First-principles data

crystal; space group; system; method; remark; result; experiment
SrPd6Si4; P-6m2; -; DFT-r2SCAN; -; "Im ε_inter at ħω = 3 eV 12; Im ε_inter at ħω = 5 eV 6.7"; -
Ba₃O₂Te; I4/mmm, No. 139; -; DFT-r2SCAN; -; "density 5.45 g/cm^3; E_hull (compound itself excluded from the hull) 30 meV/atom; atomisation energy per atom 4.88 eV atom⁻¹"; -
Ga₈Cu₃W₂; I-43d, No. 220; -; DFT-r2SCAN; -; "⟨V_Bader⟩(W) 17.2 Å3; ⟨V_Bader⟩(Cu) 13.9 Å3; ⟨V_Bader⟩(Ga) 16.9 Å3"; -
SnPbMgSe₃(11-20) slab; P3m1, No. 156; 10.3 Å film; mTASK; -; surface IP 4.34 eV; -
Ta₂TiSb; Ama2, No. 40; -; DFT-r2SCAN; -; formation energy from the elements -0.24 eV atom⁻¹; -
BaZnOTe; R3m; temperature: 300; DFT-r2SCAN; -; "largest eigenvalue of κ_lat (r2SCAN, phonon BTE, T = 300 K) 6.37 W/m-K; direction-averaged phonon thermal conductivity of the isotopically pure crystal at 300 K from the Boltzmann transport equation with r2SCAN 5.26 W/m-K; four-phonon contribution to the total scattering rate of heat-carrying phonons at 300 K (BTE, r2SCAN) 9.2 %; mean free path above which phonons carry half of the heat at 300 K (Boltzmann transport, r²SCAN) 32.8 nm; κph,a (300 K, r2SCAN BTE) 6.37 W/m-K; phonon thermal conductivity along b at 300 K from r²SCAN Boltzmann transport calculations 6.37 W/m-K"; -
a-Al₀.₈₆Y₀.₁₄O₁.₅; -; -; r2SCAN+rVV10; a learned potential made the glass; "density 3.479 g/cm^3; Young's modulus of elasticity 137.809 GPa; mean cation coordination number 4.704; mean nearest-neighbour bond distance 1.898 Å; formation energy per atom (E_form) -3.318 eV atom⁻¹"; -
Nd₂LiSi₂; P4/mbm, No. 127; -; DFT-r2SCAN; -; "net magnetisation without the 4f contribution 0.86 μB per formula unit; magnetization μ₀M without 4f moments 0.083 T; percentage spin polarisation at EF without 4f moments -32"; -
altaite (lead(II) telluride); -; N_Te, in the growth that favours it most; r2SCAN+rVV10 with HSE06 band edges; -; defect formation energy at mid-gap 2.93 eV; -
Sc₂ErTl₃Te₆; C2/m, No. 12; -; r2SCAN+rVV10; -; formation energy from the elements -1.12 eV atom⁻¹; -
VMg₂Br₆; P-31m, No. 162; -; r2SCAN+U+rVV10; -; "E_hull 0.0 meV/atom; density 4.08 g/cm^3"; -
SnHg₂Cs₃Br₉; P-3m1, No. 164; -; r2SCAN+rVV10; -; product of resistivity and electron mean free path along the least favourable axis 222 ×10⁻¹⁶ Ω m²; -
3R-WS2; R3m; -; DFT-r2SCAN; -; "temperature coefficient of the conduction band edge at 300 K (fixed lattice) -0.20 meV/K; zero-point renormalization of the conduction band minimum at fixed lattice parameters -36 meV; conduction band edge shift at 300 K (fixed lattice) -73 meV"; -
CuAg₃; Pmmn, No. 59; -; DFT-r2SCAN; -; bulk elastic modulus 112 GPa; -
Hf₄Ca₄O₁₁; Pm, No. 6; -; DFT-r2SCAN; -; "ferroelectric switching barrier (upper bound) 50.5 meV/atom; upper limit on the depth of the polar energy well 50.5 meV/atom; upper limit of the intrinsic coercive field 216 MV/cm; energy difference ΔE (non-polar reference minus polar structure) 50.5 meV/atom"; -
Au₂SrF₈; Pnnm, No. 58; -; DFT-r2SCAN; -; "electron occupation of the 5d subshell per gold atom 8.6; occupied Au 5d band center relative to the valence band maximum -2.49 eV; electron occupation of the 2p subshell per fluorine atom 5.6; occupied F 2p band center relative to the valence band maximum -2.56 eV"; -
SrPbF₆ (strontium hexafluoroplumbate); R-3, No. 148; -; PET-MAD-S 1.6+D3(BJ) (machine-learned potential); -; V/N 13.4 Å^3/atom; SrPbF6 (P42/mmc): volume = 15.20 Å³/atom (diffraction)
ordered Bi₂Te₂.₅S₀.₅; Cm, No. 8; -; r2SCAN+rVV10; -; "hole effective mass along b 0.15 m₀; m* of holes at 20° from the normal to (001) 0.26 m₀; hole effective mass mh* at 2° to the [10−1] axis 0.65 m₀"; -
WMoTeSe3; P3m1; -; r2SCAN+rVV10; -; "electron occupation of the 5p subshell per tellurium atom 4.0; occupied Te 5p band center relative to the valence band maximum -3.27 eV; electron occupation of the 4p subshell per selenium atom 4.2; occupied Se 4p band center relative to the valence band maximum -3.93 eV"; -
Y₂HoRb₃Te₆; C2/m, No. 12; -; r2SCAN+rVV10; -; effective mass of electrons 0.50 m₀; -
CuCoGaO4; Imma; -; r2SCAN+U; may be too low, without LO-TO splitting; high-frequency edge of the phonon DOS 670 cm⁻¹; -
NbCoGe; Pnma; -; BEEF-vdW; -; density of states N(E) averaged over approximately EF ± 0.4 eV 0.626 states/eV per atom; -
α-zinc diphosphide; P4₃2₁2, No. 96; -0.75% uniaxial strain along [001]; PET-OMat-S (machine-learned potential); -; V/N 20.1 Å^3/atom; unstrained ZnP2 (P43212): volume = 19.82 Å³/atom (diffraction)
La₂HAsO; I-4m2, No. 119; -; DFT-r2SCAN; -; "ab-plane hole mass 0.53 m₀; hole eff. mass (c direction) 7.6 m₀"; -